cubic CaAu3Ga (Pa-3, cubic) by r2SCAN meta-GGA -> mean atomic volume 19 Å^3/atom [experiment: volume = 18.77 Å³/atom (273 K, diffraction)]
Cd3Hg2STe4 (R3m), (11-20) surface, 6.8 Å film by DFT-LDA (remark: doubtful: it includes the strain energy of another functional's geometry) -> surface formation energy 0.3 J m⁻²
Ti6MnIr5 (Cmmm) by r2SCAN meta-GGA -> dNN(Ti–Ir) 2.63 Å, dNN(Ti–Mn) 2.63 Å
triclinic C11H6ClO3P (P-1, triclinic) by r2SCAN+rVV10 -> number of electrons in occupied 2p states per O atom 4.5, band center ε_2p − E_VBM of occupied O states -4.79 eV, number of electrons in occupied 3p states per Cl atom 5.3, band center ε_3p − E_VBM of occupied Cl states -3.01 eV
monoclinic TaV5C3 (C2/m, monoclinic) by r2SCAN meta-GGA -> formation energy per atom -0.5 eV atom⁻¹
orthorhombic Sc2CoP (Amm2, orthorhombic) by r2SCAN+SOC -> μ_orb of Co (spins ∥ b) 0.056 Bohr magnetons
monoclinic YSc5N6 (C2/m, monoclinic) by r2SCAN+SOC (remark: The undoped crystal's own electrons and holes change the coefficient by 10 μV/K or more up to 10¹⁹ per cm³ at 600 K and up to 10²⁰ at 900 K, and the second set's often at heavier doping and lower temperature too. Those values, of which some even have their sign reversed, hang on the gap, and on giving electrons and holes the same relaxation time. r2SCAN usually makes a gap too narrow. HSE06 gives these bands a gap of 0.94 eV) -> intrinsic thermopower at room temperature -257 μV K⁻¹, intrinsic thermopower at 600 K -138 μV K⁻¹, intrinsic thermopower at 900 K -100 μV K⁻¹
orthorhombic TiCuZnAl (Pmmm, orthorhombic) by r2SCAN meta-GGA -> cell length a 3.776 Å, lattice constant b 3.875 Å, lattice constant c 3.890 Å, mass density 5.945 g/cm^3, average nearest-neighbor distance 2.705 Å
monoclinic BeGePSb (Cc, monoclinic) by LMBJ -> conduction-band effective mass 0.33 m_e
Ni2AuAl2 (P4/mbm) by r2SCAN meta-GGA -> ρλ along the worst axis 16.3 ×10⁻¹⁶ Ω m²
monoclinic Se2Br (C2/m, monoclinic) by PET-MAD-S 1.6+D3(BJ) (machine-learned potential) -> mean atomic volume 28 Å^3/atom
tetragonal Sr2CuO2Br2 (I4/mmm, tetragonal) by r2SCAN, with HSE06's ε∞ -> ε(0) 8
RbRuF6 (R-3m) by HSE06 hybrid DFT -> calculated Eg 3.9 eV
In2AlAs3 (I-4m2), Cr on In's site by r2SCAN+rVV10 with HSE06 band edges -> ZPL position for hole capture by a center of charge -1 0.88 eV, lattice reorganization energy λ (h⁺ capture, initial q = -1) 0.14 eV, average phonon energy ⟨ħω⟩ for hole trapping at a defect of charge -1 22 meV, lower bound on the HR factor for hole capture at charge -1 6.2, classical nonradiative hole-trapping barrier (defect charge -1 before capture) 0.97 eV, free-to-bound emission peak (radiative hole capture, initial q = -1) 0.74 eV
orthorhombic FrZnCrF6 (Imma, orthorhombic) by r2SCAN+U -> mean atomic volume 16 Å^3/atom
tetragonal AuAlAt4 (I-4, tetragonal) by r2SCAN+rVV10 -> conduction-band effective mass 0.19 m_e
tetragonal Ba2Pd4AuGe3 (P-4m2, tetragonal), Cu replacing Au, substitution level 1/4 by DFT (PBEsol) -> density of states N(E) averaged over approximately EF ± 0.4 eV 0.540 states/eV per atom
tetragonal Sc4Ir3Ag (P4/mmm, tetragonal) by r2SCAN meta-GGA -> density of states at the Fermi energy 0.34 per eV per atom
monoclinic Sr2V3O9 (Cc, monoclinic) by r2SCAN+U -> formation energy per atom -2.8 eV atom⁻¹
monoclinic KPuP2S7 (P2_1/c, monoclinic) by r2SCAN meta-GGA -> hole effective density of states (Nv) at room temperature 7e+20 cm^-3, separation of the two highest valence bands in the VBM spin channel 0.00 eV, absolute energy difference between the majority- and minority-spin VBMs 1.05 eV
hexagonal CsK4AgP2 (P6_3/mmc, hexagonal) by r2SCAN+rVV10 -> formation energy per atom -0.4 eV atom⁻¹
rutile SnO2, Sc replacing Sn, substitution level 1/8 by HSE06 hybrid DFT -> calculated largest energy gap near the Fermi level 3.145 eV, calculated ε(lowest unoccupied) − ε(highest occupied) 0.000 eV [experiment: undoped SnO2 (P42/mnm): band gap = 3.5 eV (approximate)]
monoclinic MoRh6Pt2 (C2/m, monoclinic) by r2SCAN meta-GGA -> density of states at the Fermi energy 0.99 per eV per atom
trigonal Ta3Te2Se4 (P3m1, trigonal) by r2SCAN+rVV10 -> number of electrons in occupied 4p states per Se atom 4.4, Se 4p-band center vs. EF (occupied states) -3.21 eV